Benchmark for zircon-type ScPO4 (I41/amd)

Thermal expansion at 300 K. Calculations give 5.6 10⁻⁶/K with PBEsol, fully quasi-harmonic, 5.09 10⁻⁶/K with PET-OMAD-S (machine-learned potential), 5.381 10⁻⁶/K with DFT (PBEsol), 5.9 10⁻⁶/K with DFT (r2SCAN), 5.4 10⁻⁶/K with PBEsol, quasi-harmonic to first order and 5.7 10⁻⁶/K with r²SCAN, quasi-harmonic to first order. In the lab it is 5.5 10⁻⁶/K (zircon, 293 to 1473 K, average over axes, high-temperature XRD).

Volume. Calculations give 10.8 Å³/atom with SevenNet-0 (machine-learned potential), 10.42 Å³/atom with AFQMC on the volume (with the RPA's size correction), 10.56 Å³/atom with SevenNet-l3i5+D3(BJ) (machine-learned potential), 11.04 Å³/atom with BLYP, 10.49 Å³/atom with DFT (r2SCAN), 10.48 Å³/atom with vdW-DF-cx, 10.48 Å³/atom with PBE0, 10.79 Å³/atom with CHGNet 0.3.0 (machine-learned potential), 10.8 Å³/atom with DFT (PBE), 10.46 Å³/atom with DFT (PBEsol), 10.39 Å³/atom with SCAN+rVV10, 10.49 Å³/atom with hybrid DFT (HSE06), 10.61 Å³/atom with LAK and 10.85 Å³/atom with BEEF-vdW. Experiment gives 10.43 Å³/atom (diffraction) and 10.50 Å³/atom (diffraction).

Lattice constant c. Calculations give 5.736 Å with DFT (LDA), 5.813 Å with LAK, 5.778 Å with PBE0, 5.822 Å with DFT (PBE), 5.867 Å with BLYP, 5.833 Å with BEEF-vdW, 5.785 Å with r²SCAN+D4, 5.817 Å with rev-vdW-DF2, 5.802 Å with DFT (r2SCAN), 5.824 Å with revPBE+D3, 5.862 Å with rVV10, 5.758 Å with HSE06+D3, 5.777 Å with hybrid DFT (HSE06) and 5.787 Å with DFT (PBEsol). Experiment gives 5.796 Å (tetragonal).

Lattice constant a. Calculations give 6.565 Å with r²SCAN+rVV10, 6.592 Å with revPBE+D3, 6.589 Å with vdW-DF3-opt2, 6.706 Å with vdW-DF2, 6.643 Å with B3LYP, 6.67 Å with DFT (PBE), 6.68 Å with BEEF-vdW, 6.601 Å with rev-vdW-DF2, 6.604 Å with PBE+D3, 6.585 Å with DFT (PBEsol), 6.592 Å with DFT (r2SCAN), 6.607 Å with AM05, 6.503 Å with DFT (LDA) and 6.771 Å with RPBE. In the lab it is 6.589 Å (diffraction).

Density. Calculations give 3.72 g/cm³ with r²SCAN+rVV10, 3.69 g/cm³ with DFT (r2SCAN), 3.73 g/cm³ with r²SCAN+D4, 3.704 g/cm³ with DFT (PBEsol), 3.584 g/cm³ with DFT (PBE), 3.69 g/cm³ with hybrid DFT (HSE06) and 3.77 g/cm³ with HSE06+D3. Measurements give 3.7 g/cm³ (tetragonal) and 3.71 g/cm³ (pretulite, calculated from X-ray cell).

Heat capacity at 300 K. Calculations give 97.2 J/(K mol ScPO4) with r²SCAN, quasi-harmonic to first order, at constant pressure, with the electrons' part, if any, 99 J/(K mol ScPO4) with PET-OMAD-S (machine-learned potential), 98.52 J/(K mol ScPO4) with DFT (PBEsol) and 99 J/(K mol ScPO4) with PBEsol, quasi-harmonic to first order, at constant pressure. In the lab it is 93.05 J/(mol K) (heat capacity, 298 K).